rhombohedral GdTlS₂ (space group No. 166) by r2SCAN+rVV10 => highest phonon frequency 282 cm-1, highest longitudinal phonon frequency at gamma 270 cm-1, mean phonon frequency 142 cm-1, Debye temperature of the mean phonon frequency 272 K, zero point energy 26.4 meV/atom
orthorhombic Ag₅Y₂ (space group No. 72) by r2SCAN => permittivity at 633 nm (ε1) -7.2, permittivity at 633 nm (ε2) 11
Nd2NCl3 (space group Pbcn) by r2SCAN => mean Bader basin volume (Nd) 19.0 Å³, mean Bader basin volume (N) 16.9 Å³, mean Bader basin volume (Cl) 30.2 Å³
β-GaAgO₂, +5.4% shear strain between [001] and [010] by mBJ => calculated band gap 1.8 eV [observed: unstrained GaAgO2 (Pna21): band gap 2.19 eV (powder)]
hexagonal Ir₅La (space group No. 191), (112̄0) surface, top layer LaIr₃, then 2 Ir and, on the other side, top layer 2 Ir, then LaIr₃ by r2SCAN => mean surface energy 2.05 J/m², mean tensile surface stress averaged over directions 1.0 N/m
cubic Sr₆Sb₂ON (space group No. 225) by r2SCAN+rVV10 => nearest neighbours (Sr–N) 2.54 Å, nearest neighbours (Sr–O) 2.57 Å, nearest neighbours (Sr–Sb) 3.62 Å
tetragonal YbHCl (space group No. 129) by r2SCAN shifted to the HSE06 gap + spin-orbit coupling => calculated onset above band gap 0.08 eV, onset of direct absorption at 10 per μm 2.48 eV, direct absorption at 589 nm 0.00 per μm, efficiency of an ideal solar cell 0.5 μm thick by direct absorption 16.4 %
triclinic Pt₁₀Bi₇O₂₄ (space group No. 1) by r2SCAN, intrinsic part, bands filled at 300 K => spin Hall conductivity in r2SCAN 319 ħ/e S/cm, spin Hall conductivity in r2SCAN with the spin along its own flow 436 ħ/e S/cm
monoclinic Dy₂O₆S (space group No. 15) by HSE06 (remark: 4f levels left out) => calculated least direct gap 7.20 eV
orthorhombic TaZr₂C₃ (space group No. 62) by r2SCAN (remark: metallic, and in good metals electrons carry most of the heat) => bulk over shear modulus 1.32, longitudinal sound speed 7.71 km/s, transverse sound speed 4.73 km/s, mean sound speed 5.22 km/s, Debye temperature 673 K, minimum lattice thermal conductivity 1.8 W/(m K)
monoclinic CoZn₂TeO₆ (space group No. 15) by r2SCAN+U and PBEsol+U => highest polar longitudinal frequency 756 cm-1
AgScP2Se6 (space group P-31c), I on Se's site by r2SCAN+rVV10 with HSE06 band edges (remark: further charges may be stable) => transition level above valence band (+1/-1) 1.11 eV, transition level below conduction band (+1/-1) 1.27 eV
ScRhIrSn (space group I-4m2) by r2SCAN => shear modulus 91.6 GPa, Young's modulus 236 GPa, Poisson ratio 0.29, density 11.6 g/cm³, hydrostatic bulk modulus 187 GPa, universal anisotropy index 0.25
monoclinic Ga₄Ir₂Sc₃ (space group No. 12) by r2SCAN => colour CIELAB (L*) 75, colour CIELAB (a*) 2, colour CIELAB (b*) 2, colour CIELAB (C*) 2
monoclinic AuYBaTe₃ (space group No. 11) by r2SCAN+rVV10 shifted to the HSE06 gap => refractive index at 589 nm (along b) 3.31, refractive index at 589 nm (at 35° from a) 3.31, refractive index at 589 nm (at 50° from c) 3.46
rhombohedral V₂LiO₄ (space group No. 166) by r2SCAN => Curie temperature 280 K, mean field temperature 633 K, Curie Weiss temperature 633 K, magnon bandwidth 317 meV [observed: V2LiO4 (spinel, Fd-3m): Curie-Weiss temperature -63 K (fit with temperature-independent term, magnetic susceptibility)]
monoclinic MoNbO₂F₆ (space group No. 5) by r2SCAN+U+rVV10 => density 4.40 g/cm³, energy above competing phases 60 meV/atom
amorphous Se₀.₃₁Ge₀.₂₈As₀.₂₆Sb₀.₁₅ by r2SCAN+rVV10 (remark: a learned potential made the glass) => density 5.027 g/cm³, Young's modulus 31.357 GPa, mean coordination 3.023, mean bond length 2.527 Å, formation energy -0.030 eV/atom
trigonal ordered Mg₀.₅Hg₀.₅S (space group No. 156), (112̄0) surface, top layer MgHgS₂, then MgHgS₂ by r2SCAN => outer atoms move out from slab middle (Hg) -0.23 Å, outer atoms move out from slab middle (Mg) -0.57 Å
Rh3CuZn4 (space group I4/mmm) by r2SCAN => volume 13 Å³/atom
SrNi2Sb2 (space group I4/mmm) by r2SCAN => states at Fermi level with spin-orbit coupling 0.47 per eV per atom
tetragonal Ir₃RhCa₂P₄ (space group No. 115) by r2SCAN => elastic constant (C11) 230 GPa, elastic constant (C12) 140 GPa, elastic constant (C13) 127 GPa, elastic constant (C33) 277 GPa, elastic constant (C44) 69.1 GPa, elastic constant (C66) 70.9 GPa
Y2Sc2Si2O (space group I4/mmm) by r2SCAN => mean Bader charge (Y) 1.59 e, mean Bader charge (Sc) 1.53 e, mean Bader charge (Si) -2.37 e, mean Bader charge (O) -1.50 e
tetragonal PtNd₂BaO₅ (space group No. 127) by r2SCAN (remark: 4f levels left out) => energy above hull 0.0 meV/atom, density 8.53 g/cm³, formation energy with spin-orbit coupling -2.857 eV/atom
hexagonal Cd(0001) deposited on cubic ScAl₃(111) by r2SCAN+rVV10 => work of separation 1.51 J/m², shortest distance across 3.00 Å, contact potential -0.39 eV
rhombohedral Fe₃MnHf₂ (space group No. 166) by PET-OMat-S (machine-learned potential) => volume 14 Å³/atom
tetragonal GaIn₄RhSc (space group No. 123) by r2SCAN => bulk modulus 85 GPa
orthorhombic Ir₂Ni₂Cr (space group No. 71) by r2SCAN => field gradient Vzz (Cr) -2.55 ×10²¹ V/m², quadrupole coupling size (Cr) 9.23 MHz, highest NQR line (Cr) 4.70 MHz, field gradient Vzz (Ni) 2.37 ×10²¹ V/m², field gradient's asymmetry (Ni) 0.23
trigonal SnTi₂HfC₄ (space group No. 156) by PBEsol => formation energy 0.0 eV/atom
ZrTi2VC4 (space group C2/m), -2.4% biaxial strain in the (001) plane by GFN1-xTB (tight binding) => volume 10 Å³/atom
hexagonal Au₃Cr (space group No. 194) by r2SCAN => calculated band gap with spin-orbit coupling 0.00 eV
simple cubic Bi by r2SCAN+rVV10 => nearest neighbours (Bi–Bi) 3.23 Å